Simulation summary

With r²SCAN+rVV10, we obtain for Tl3Mn2ScTe6 (C2/m) a modulus of the scandium nuclear quadrupole coupling e²Qq/h of 2.41 MHz and a highest NQR transition frequency for Sc of 0.500 MHz. Calculations on La8GeP3Te4 (R-3m) with r²SCAN+rVV10 yield a bulk modulus B0 of 66 GPa. With r2SCAN, we obtain for Ni4GeSi3 (#11) a root-mean-square displacement of Ni along one axis at 298 K of 0.069 Å, a root-mean-square displacement of Ge along one axis at 298 K of 0.069 Å and a root-mean-square displacement of Si along one axis at 298 K of 0.072 Å. With HSE06, we obtain for zinc tungstate (#15) a calculated band gap Eg of 4.70 eV. With r²SCAN+rVV10, we obtain for a film of monoclinic Nb2Se(001) on hexagonal BeO(10-10) a shortest interatomic distance across the interface of 2.56 Å and an interfacial dipole of -0.144 eV. Calculations on interstitial N in Al11O15N (P1) with HSE06 (remark: further charges may be stable) yield an E(-/0) - E_VBM of 3.36 eV and an E_CBM - E(-/0) of 2.59 eV. With r²SCAN+U, we obtain for Sr3Mo2O7 (Immm) a pressure derivative of the highest mode frequency of 9.2 cm-1/GPa, a Grüneisen parameter of the highest-frequency mode of 2.13, a smallest Gruneisen parameter of phonon modes at 50 cm-1 and above of 0.18 and a bulk modulus (K) of 154 GPa. Calculations on SrRh2Zn5 (#71) with r2SCAN yield an ε″ (interband, 0.5 eV) of 66, an ε″ (interband, 0.75 eV) of 32, an ε″ (interband, 1 eV) of 28, an ε″ (interband, 1.25 eV) of 27, an ε″ (interband, 1.5 eV) of 23 and an ε″ (interband, 2 eV) of 13. Calculations on Ca2Cu2Sn (#15) with HSE06 yield a calculated band gap Eg of 0.00 eV. Calculations on Zr2TiNi3PdAs4 (#6) with r2SCAN yield a minimum Ni–As interatomic distance of 2.34 Å, a minimum Pd–As interatomic distance of 2.51 Å, a minimum Ti–As interatomic distance of 2.54 Å and a minimum Zr–As interatomic distance of 2.73 Å. With r2SCAN, we obtain for a Li_Ga-Al_Ga pair in β-gallia (#12) an E(0/+) - E_VBM of 0.27 eV, an E(-/0) - E_VBM of 0.62 eV and an E(2-/-) - E_VBM of 0.83 eV. With r²SCAN+rVV10, we obtain for CASN (#9) a calculated band gap Eg of 3.79 eV. In experiments on CaAlSiN3 (orthorhombic, Cmc21), the band gap is 4.91 eV. With r2SCAN, we obtain for GdV6Sn6 (#191) a bulk modulus B0 of 89 GPa. Calculations on iridium (#166) with r2SCAN yield a colour parameter L* of 88, a CIELAB red-green coordinate a* of 1, a CIE b* of -1 and a C* of 1. Calculations on Zr12PdZn3 (#123) with r2SCAN yield a mean Zr Bader volume of 19.4 Å³, a mean Pd Bader volume of 26.9 Å³ and a mean Zn Bader volume of 22.7 Å³. With r2SCAN, we obtain for TbMoO4Cl (#12) a phonon cutoff frequency of 1002 cm⁻¹, a highest zone-centre LO frequency of 1001 cm⁻¹, a ⟨ωph⟩ of 332 cm⁻¹, a θD (from mean phonon frequency) of 636 K, a largest phonon DOS gap of 341 cm⁻¹ and a zero-point energy correction of 61.7 meV atom⁻¹. With r²SCAN+D3(BJ), we obtain for 2H-WS2 (P63/mmc) (+0.75% uniaxial strain along [11-20]) a min. optical phonon freq. at Γ (imag. as negative) of 25.69 cm⁻¹, a Tr(κL)/3 at 300 K of 133.2 W/m·K, a lattice thermal conductivity κ⊥ (normal to c) at 300 K of 198.1 W/m·K, a lattice thermal conductivity κL along c at 300 K of 3.511 W/m·K and an isotopically pure lattice thermal conductivity κ_pure at 300 K, averaged over x, y and z of 185.3 W/m·K. In the lab, unstrained WS2 (P63/mmc) shows a thermal conductivity of 53 W/(m K) (bilayer), a thermal conductivity of 124 W/(m K) (in the basal plane, 295 K) and a thermal conductivity of 2.9 W/(m K) (along c, 295 K, frequency-domain thermoreflectance). Calculations on a film of rhombohedral Sb(0001) on α-W(111), lattice match 4 with r²SCAN+rVV10 yield a work of separation W_sep of 3.05 J/m^2, a shortest interatomic distance across the interface of 2.67 Å and a work function difference (Sb minus W) of 0.321 eV. With r²SCAN+U, we obtain for Ni5SiO8 (C2/m) a largest site-resolved magnetic moment of 1.66 Bohr magnetons, a μ0M of 0.00 T and an E(lowest non-FM order) − E(FM) of -30 meV per magnetic atom. With r2SCAN, we obtain for Sc5Ag3 (P4/mmm) an elastic shear modulus of 35.0 GPa, a Young's modulus of elasticity of 91.0 GPa, a Poisson ratio (ν) of 0.30, a calculated density of 5.37 g/cc, a bulk modulus (K) of 75.7 GPa and a universal anisotropy factor AU of 0.50. Calculations on Hg on Mg's site in MgHgO2 (R-3m) (in equilibrium with the phases into which the crystal would decompose) with r²SCAN with HSE06 band edges yield a formation energy in the +2 charge state with the Fermi level at the valence band maximum of -0.48 eV, a formation energy in the +1 charge state with the Fermi level at the valence band maximum of -0.03 eV, a formation energy in the 0 charge state with the Fermi level at the valence band maximum of 1.00 eV and a formation energy in the -2 charge state with the Fermi level at the valence band maximum of 8.23 eV. Calculations on CaAlB3O7 (Cmme) with r2SCAN yield a ratio of bulk modulus to shear modulus of 1.53, a longitudinal elastic wave velocity (vl) of 10.4 km s⁻¹, a transverse acoustic velocity of 6.13 km s⁻¹, an average speed of sound of 6.79 km s⁻¹, a Debye temperature θD of 991 K and a minimum phonon thermal conductivity of 3.0 W/m·K. Calculations on KTlUCl6 (#163) with r²SCAN+U yield a U-projected spin moment magnitude from a calculation with spin-orbit coupling of 1.77 Bohr magnetons and a total spin moment M_spin with spin–orbit coupling (SOC) of 1.90 μB per formula unit. With MACE-MPA-0 (machine-learned potential), we obtain for RbCrS2O8 (#147) an atomic volume of 14.8 A^3/atom.